Calculated properties

compound & space group & system & method & remark & result & observed \\
\hline
Ti2Te & P6_3/mmc & - & optB86b-vdW & - & average DOS within approximately ±0.2 eV of the Fermi level 0.744 states/eV per atom & - \\
Y5NiSe4 & I4/m & - & r2SCAN+rVV10 & - & average DOS within approximately ±0.2 eV of the Fermi level 0.650 states/eV per atom & - \\
LuNi2B2C & I4/mmm & +0.5% uniaxial deformation along [001] & DFT (PBEsol) & - & average DOS within approximately ±0.2 eV of the Fermi level 0.511 states/eV per atom; directionally averaged bare plasma frequency 4.681 eV; basal-plane Drude plasma energy ħω_p 4.707 eV; unscreened plasma frequency along c 4.630 eV; bulk resistivity × MFP, directional mean 9.793 10⁻¹⁶ Ω m²; ab-plane ρ × λ 9.881 10⁻¹⁶ Ω m² & LuNi2B2C (I4/mmm): plasma energy 3.3 eV (in the basal plane, at room temperature, by infrared reflectance, on a single crystal); unstrained LuNi2B2C (I4/mmm): plasma energy 4 eV (quoted from Bommeli et al. 1997), plasma energy 4 eV (single crystal) \\
Zr3S4Te2 & P-3m1 & - & HSE06 hybrid DFT & - & average DOS within approximately ±0.2 eV of the Fermi level 0.124 states/eV per atom & - \\
Zr2MoAg & P4/mmm & - & N12 & - & average DOS within approximately ±0.2 eV of the Fermi level 0.880 states/eV per atom; average Fermi velocity 3.678 10⁵ m/s & - \\
Ga2Sb & P6_3/mmc & - & SCAN & doubtful & average DOS within approximately ±0.2 eV of the Fermi level 0.413 states/eV per atom & - \\
cubic BaVO3 & - & -1.5% uniaxial deformation along [111] & DFT (PBEsol) & - & average DOS within approximately ±0.2 eV of the Fermi level 0.334 states/eV per atom; electron spin polarization in an energy window around EF 10.94 %; E_strain 2.976 meV atom⁻¹; uniaxial stress (tension positive) -5.085 GPa & - \\
Sn2Te2Se & Cmc2_1 & - & vdW-DF2 & - & average DOS within approximately ±0.2 eV of the Fermi level 0.543 states/eV per atom & - \\
CsCl-type CoSi & Pm-3m & biaxially strained by -2.25% in the (001) plane, cell otherwise fixed & MVS & - & average DOS within approximately ±0.2 eV of the Fermi level 0.624 states/eV per atom; average Fermi velocity 2.611 10⁵ m/s; electron spin polarization in an energy window around EF -64.69 %; max. atomic spin moment ms 0.714 μB & - \\
Zr4CN2O & P2/m & - & DFT (PBEsol) & - & average DOS within approximately ±0.2 eV of the Fermi level 0.299 states/eV per atom; Hill-averaged shear modulus GH 143.8 GPa; Young's modulus (Voigt–Reuss–Hill average) 360.4 GPa; Poisson's ratio (Voigt–Reuss–Hill average) 0.253; polycrystalline P-wave velocity 7.743 km s⁻¹; polycrystalline shear wave velocity 4.454 km s⁻¹ & - \\
AgNi2AlTe4 & I-42m & - & r2SCAN meta-GGA & - & average DOS within approximately ±0.2 eV of the Fermi level 0.668 states/eV per atom; Hill-averaged shear modulus GH 12.32 GPa; Young's modulus (Voigt–Reuss–Hill average) 34.62 GPa; stiffness matrix element C11 72.20 GPa; stiffness matrix element C12 53.35 GPa; stiffness matrix element C13 56.65 GPa & - \\
NbIr3 & Pm-3m & +2.25% biaxial strain in the (001) plane & DFT (PBEsol) & - & average DOS within approximately ±0.2 eV of the Fermi level 0.428 states/eV per atom; average Fermi velocity 5.813 10⁵ m/s; E_strain 26.56 meV atom⁻¹; average in-plane stress (tensile positive) 12.41 GPa & - \\